| crystal | space group | system | theory | remark | result | experiment |
|---|---|---|---|---|---|---|
| sodium magnesium zinc phosphide NaMgZn3P3 | No. 160 | - | GGA-PBEsol | - | ΔEf -0.39 eV per atom | - |
| intermetallic OsBi2 | No. 58 | - | r²SCAN | - | total magnetic moment per atom 0.00 μB per atom | - |
| LaPdTl | P-62m | - | r²SCAN | - | ΔEf -0.75 eV per atom | - |
| CaCoIr | Imma | - | r²SCAN | - | V/N 16.9 Å^3/atom | - |
| TiSiC2 | No. 156 | - | SevenNet-0 (machine-learned potential) | - | elastic stiffness c44 34.68 GPa; ν (Hill average) 0.377; speed of sound (longitudinal, polycrystalline) 9.155 km/s; polycrystalline transverse sound velocity 4.064 km/s; Debye temperature from elastic constants 601.9 K | - |
| α-anhydrous beryllium sulfate | - | ε_biax = +2% in the (001) plane | LDA | - | V/N 11.6 Å^3/atom | unstrained BeSO4 (I-4): volume 11.59 Å³/atom (diffraction) |
| platinum lead hydride Pt3PbH | No. 221 | - | r²SCAN+rVV10 | - | D_calc 18.48 g cm⁻³; cohesion energy 4.68 eV per atom; total DOS at the Fermi energy 1.126 per eV per atom | - |
| HgGeSb2 | No. 160 | - | LDA | - | ΔEf 0.16 eV per atom | - |
| zinc-blende ZnSe | F-43m | +2.4% biaxial strain in the (001) plane | Stillinger-Weber (force field) | - | lowest zone-center optical phonon frequency (negative if imaginary) 327.9 cm⁻¹ | - |
| intermetallic Sr2RhIr3 | No. 166 | - | GGA-PBEsol | - | ΔEf -0.23 eV per atom | - |
| calcium iron sulfide CaFe2S4 | No. 14 | - | r²SCAN | - | D_calc 2.94 g cm⁻³; energy relative to competing phases 36 meV atom⁻¹; cohesion energy 4.37 eV per atom | - |
| AlB2-type ZrB2 | P6/mmm | - | GGA-PBEsol | - | density of states within about 0.2 eV of the Fermi energy 0.102 states/eV per atom; Drude plasma energy ħω_p averaged over directions 4.420 eV; ħω_p,ab 4.496 eV; c-axis Drude plasma frequency 4.263 eV; (ρλ)_avg over directions 23.08 10⁻¹⁶ Ω m²; bulk resistivity × MFP, basal plane 22.20 10⁻¹⁶ Ω m² | - |
| vanadium nitride V3N2 | No. 139 | - | GGA-PBE | - | D_calc 6.02 g cm⁻³; energy relative to competing phases 154 meV atom⁻¹; cohesion energy 6.24 eV per atom; total DOS at the Fermi energy 0.72 per eV per atom | - |
| rock salt NaCl | No. 225 | +0.8% uniaxial strain parallel to [110] | PBE+D3(BJ) | - | calculated bandgap energy 5.06 eV | unstrained NaCl (Fm-3m): band gap 8.75 eV |
| cesium silver telluride CsAgTe | No. 62 | - | HSE06+D3 | - | calculated bandgap energy 1.76 eV | - |
| Ti2CSb | No. 194 | - | GGA-PBEsol | - | D_calc 6.55 g cm⁻³; total DOS at the Fermi energy 0.64 per eV per atom | - |
| BaCdSbF | No. 129 | - | HSE | - | calculated bandgap energy 0.87 eV | - |
| tin silicide SnSi2 | No. 164 | (11-20) surface, H-terminated 8.3 Å slab | GGA-PBE | - | slab thickness between the outermost non-H nuclei 6.411 Å; closest contact distance among atoms other than hydrogen 2.356 Å | - |
| PbZr2GeO8 | No. 121 | - | r²SCAN | without LO-TO splitting | maximum zone-center phonon frequency (no LO-TO splitting) 733 cm⁻¹ | - |
| Hf2Zr2Si3Ge | No. 6 | ε_biax = +2.4% in the (001) plane | GGA-PBEsol | - | a-axis length 5.400 Å; lattice parameter b 3.836 Å; c 7.334 Å; D_calc 8.183 g cm⁻³; mean NN distance 2.617 Å; smallest first-neighbour distance of zirconium 2.715 Å | - |
| ZrSiC2 | No. 156 | +2.4% uniaxial strain parallel to [11-20] | GGA-PBEsol | doubtful | me* 0.21 m₀ | - |
| niobium(V) bromide | No. 2 | - | HSE06+D3 | - | V/N 29.8 Å^3/atom | volume 30.28 Å³/atom (215 K, diffraction) |
| ordered K1.75Li0.25S | No. 215 | - | PET-OMAD-S (machine-learned potential) | - | highest phonon frequency at q = 0 for the cell used in the calculation 202.8 cm⁻¹ | - |
| cesium cobalt oxide Cs2Co2O5 | No. 64 | - | r²SCAN+U | - | D_calc 4.13 g cm⁻³; energy relative to competing phases 105 meV atom⁻¹ | - |
| boron(III) chloride | No. 176 | - | r²SCAN | - | ΔEf -1.12 eV per atom | - |
| intermetallic La3CdHg2 | No. 164 | - | r²SCAN | - | ΔEf -0.52 eV per atom | - |
| TlGeSbO6 | No. 149 | - | r²SCAN | - | V/N 11.9 Å^3/atom | - |
| WZ indium monophosphide | - | - | GGA-PBEsol | - | V/N 25.4 Å^3/atom | InP (F-43m): volume 25.03 Å³/atom (diffraction) |
| KCaSiB7 | No. 26 | - | r²SCAN | - | V/N 12.1 Å^3/atom | - |
| antiperovskite CdCNi3 | - | - | revPBE | - | calculated bandgap energy 0.00 eV | band gap 0 eV (cubic anti-perovskite, a metal, no gap) |
| tungsten(IV) selenide | - | 2D sheet, bilayer, one layer rotated by 180°, Se at the hollow site | rev-vdW-DF2 | - | adhesion energy between the two layers 0.303 J/m² | - |
| AuCu3-type YIn3 | Pm-3m | - | GGA-PBEsol | - | V/N 23.8 Å^3/atom | volume 24.33 Å³/atom (diffraction) |